First-principles data

[an estimate of Ce³⁺'s light (PBEsol ΔSCF and a learned potential's force constants, scaled to measurement)] Li2SrAl2O2N2 (space group P42/m): estimated photon energy of 5d → 4f emission from trivalent cerium = 2.45 eV
[an estimate of Ce³⁺'s light (r²SCAN+U ΔSCF and a learned potential's force constants, scaled to measurement)] Rb5Gd2Sc3O10 (space group P2/c): estimated photon energy of 5d → 4f emission from trivalent cerium = 1.57 eV
[an estimate of Ce³⁺'s light (PBEsol ΔSCF and a learned potential's force constants, scaled to measurement)] La3Sb5O12 (space group I-43m): estimated photon energy of 5d → 4f emission from trivalent cerium = 2.67 eV
[an estimate of Ce³⁺'s light (r²SCAN+U ΔSCF and a learned potential's force constants, scaled to measurement)] LiCa4B3N6 (space group Im-3m): estimated photon energy of 5d → 4f emission from trivalent cerium = 2.19 eV